Computed values

Calculations on InMg in #8 with DFT-r2SCAN yield a hyperbolic bandwidth of 0.00 eV and an average imaginary part of the interband relative permittivity (800–2500 nm) of 81.

With DFT-r2SCAN, we obtain for the (100) face of Ag2TeI4 in #87 (t_film = 12.0 Å) a surface electron affinity of 5.13 eV.

Calculations on Ru3Sr4O10 in #64 with DFT-r2SCAN yield a G-modulus of 67 GPa.

With DFT-r2SCAN, we obtain for MnNa2Te2 in #72 a TMF of 747 K and a Curie-Weiss temperature θCW of -775 K.

Calculations on CsRb2PbBr5 in Immm with r²SCAN+rVV10 yield an electron density-of-states effective mass of 2.0 m₀, an effective density of states in the conduction band at 300 K of 6.8e+19 cm^-3, a gap to the next-higher conduction band of 0.73 eV, a hole effective mass of 0.57 m₀, a m*_DOS,h of 2.1 m₀ and an effective DOS Nv (T = 300 K) of 7.7e+19 cm^-3.

Calculations on KScTeSe in R3m (at 600 K) with r²SCAN+rVV10 yield a median mean free path of heat carriers of 6.2 nm, a κ-weighted median phonon speed of 1.9 km s⁻¹ and a median phonon scattering time for heat-carrying modes of 3.4 ps.

With DFT-r2SCAN, we obtain for LaRhO3 in Pnma an average net Bader charge per La atom of 2.16 e, an average net Bader charge per Rh atom of 1.32 e and an average net Bader charge per O atom of -1.16 e.

Calculations on HfTiZr2O2 in Pm (Pm order with 62% unlike pairs) with EV93 yield a density of states N(E) averaged over approximately EF ± 0.4 eV of 0.358 states/eV per atom.

Calculations on melt-quenched amorphous S57Sb43 with r²SCAN with HSE06's shift (remark: a learned potential made the glass) yield a n(1550 nm) of 2.933.

With DFT-r2SCAN, we obtain for Mg8RhPd2 in Immm a lightness (L*) of 81, a CIELAB a* of 7, a CIELAB b* (+ yellow, − blue) of 2 and a C* of 7.

With DFT-HSE06, we obtain for C17H11CoN3O4 in Pc a calculated band gap of 3.30 eV.

With r²SCAN with spin–orbit coupling, we obtain for YMnCrO6 in P-31c a magnetic polarization J (spin only) of 0.46 T.

With DFT-r2SCAN, we obtain for 2H delafossite InCuO2 (at T = 600 K) a phonon thermal conductivity in the a direction inside one 100 nm grain of 6.3 W m-1 K-1, a grain-interior phonon thermal conductivity parallel to b at 100 nm grain size of 6.3 W m-1 K-1 and a c-axis κph within one 100 nm crystallite of 10 W m-1 K-1.

Calculations on HfZrFe4Si2 in P4/mmm with DFT-r2SCAN yield a formation energy from the elements of -0.30 eV/atom.

Calculations on Rb2PoBr6 in #87 with r²SCAN+rVV10 yield a distance to the convex hull of 0.0 meV/atom, an energy of cohesion of 2.71 eV/atom, a density of 4.53 g/cm^3 and a ΔEf with SOC of -1.210 eV/atom.

Calculations on TaMoC2 in P-6m2 with DFT-HSE06 yield a θD^el of 628.6 K.

Calculations on anatase HfO2 (uniaxial strain ε = -1% along [001]) with DFT-PBEsol yield a cell volume per atom of 13.7 Å³/atom. Experiment gives unstrained HfO2 (P21/c) a volume of 11.53 Å³/atom (diffraction).

Calculations on InLaBa2Te4 in #10 with r²SCAN+rVV10 yield a ΔE(VB1–VB2) of 1.19 eV.

Calculations on SnIr4La2As3 in #115 with DFT-r2SCAN yield a R at λ = 450 nm of 44 %, a R at λ = 550 nm of 42 %, a R at λ = 633 nm of 48 % and a R at λ = 650 nm of 49 %.

Calculations on the Hf 4f photoelectron line of Zr3HfO8 in #121 (reference: hafnium, in space group 194) with DFT-r2SCAN yield a core-level binding energy referenced to the VBM of 14.12 eV, a core-level shift of -0.08 eV, an initial-state shift of -1.92 eV and a final-state screening contribution to the chemical shift of 1.84 eV.

Calculations on tetragonal Nb3Si2(110) on top of tetragonal Pb2ZrTiO6(100) [perovskite (110)] with r²SCAN+rVV10 (remark: this method failed a lab check: work of separation) yield an ideal work of separation of 2.89 J/m2.

With r²SCAN with hybrid band edges, we obtain for a 4H-SiC channel with an a-Ge0.7Al0.3O1.85 dielectric (remark: a learned potential made the glass) a valence-band offset (4H-SiC minus Ge0.7Al0.3O1.85) of 3.627 eV.

Calculations on electrons in Li3P7 in P212121 with HSE06 with spin–orbit coupling yield a peak τ-scaled power factor σS²/τ at 300 K of 15 ×10¹⁰ W/(m K² s), a peak τ-scaled power factor σS²/τ at 600 K of 23 ×10¹⁰ W/(m K² s) and a peak τ-scaled power factor σS²/τ at 900 K of 26 ×10¹⁰ W/(m K² s).

Calculations on Pa2TeCl8 in #12 with r²SCAN+rVV10 yield a ΔE(VB1–VB2) of 0.10 eV.

Calculations on melt-quenched amorphous Ge50S34Ga16 with r²SCAN+rVV10 (remark: a learned potential made the glass) yield a density of 4.287 g/cm^3, a tensile modulus of 65.914 GPa, an average number of nearest neighbors per atom of 3.490, an average bond distance of 2.403 angstrom and a formation energy of -0.190 eV/atom.

Calculations on SnScIO6 in #149 (under biaxial strain of -1.2% in the (0001) plane) with DFT-HSE06 yield a calculated Eg (direct) of 2.263 eV.

With phonons alone in r²SCAN, at 300 K, we obtain for Ga3Y in #194 a 300 K mean free path of conduction electrons of 11.0 nm and a resistivity due to electron-phonon scattering at 300 K of 19.06 μΩ cm.

With r²SCAN+U, we obtain for Mn2Yb2O7 pyrochlore a distance to the convex hull of 0.0 meV/atom, a density of 7.96 g/cm^3 and a ΔEf with SOC of -2.746 eV/atom.

With DFT-r2SCAN, we obtain for CuSc2 in #62 a formation energy from the elements of -0.21 eV/atom.

Calculations on Ti2Al2O7 in #227 with DFT-HSE06 yield a cell volume per atom of 9.7 Å³/atom.

Calculations on Al4SbAs3 in #215 with DFT-r2SCAN yield a thermal-expansion term (dE_g/dT)_TE at 300 K of 0.01 meV/K, an implicit (lattice dilation) part of the zero-point bandgap correction of 3 meV and a lattice-expansion term of the band-gap renormalisation at 300 K of 4 meV.

With DFT-r2SCAN, we obtain for GdYAgIn in F-43m an ωp of 2.01 eV, a vF,rms of 2.84 ×10⁵ m/s and a ρ·λ of 40.0 ×10⁻¹⁶ Ω m².